Calculated properties

Calculations on OsAlO4 (P21/c) with GGA-PBEsol yield a volume per atom of 9.8 A^3/atom.

With r²SCAN, we obtain for CuCaF₄ (Pnc2) a density ρ of 3.99 g/cm3.

Calculations on a nickel-on-calcium substitution (Ni_Ca) in Ag₂CaO₄ (I4₁/a) with r2SCAN with HSE06 band edges yield a zero-phonon line energy E_ZPL for capture of an electron by the defect with charge +1 of 1.38 eV, a relaxation energy for electron capture in charge state +1 of 0.38 eV, a mean phonon energy ħω for electron capture at q = +1 of 42 meV, a lower limit on the Huang–Rhys factor for electron capture by a center of charge +1 of 9.2, a classical nonradiative multiphonon (NMP) barrier for electron capture in charge state +1 of 0.66 eV and a peak emission energy E_em for electron capture at charge +1 (if radiative) of 1.00 eV.

Calculations on LiNbWO6 (R3) with r²SCAN yield a volume per atom of 11.7 A^3/atom. In the lab, LiNbWO6 (P-421m) shows a volume of 11.29 Å³/atom (diffraction).

With r²SCAN, we obtain for CaSn2O5 (Cmcm) (at 600 K) a third-order force as a percentage of the second-order force for classical thermal displacements of 20, a four-phonon share of heat-carrying phonon scattering in per cent of 23 and a coherence contribution to lattice thermal conductivity in percent of 22.

Calculations on Co on Ti's site in Ca4TiN4 (P-1) with r2SCAN with HSE06 band edges yield a double acceptor level (−/2−) above E_v of 2.38 eV and a double acceptor level (−/2−) below E_c of 0.10 eV.

Calculations on FeHfCl6 (C2/c) with HSE yield a theoretical monolayer bandgap E_g of 3.63 eV.

With r²SCAN, we obtain for MoWNb (I4mm) a ΔH_f of -0.09 eV atom⁻¹.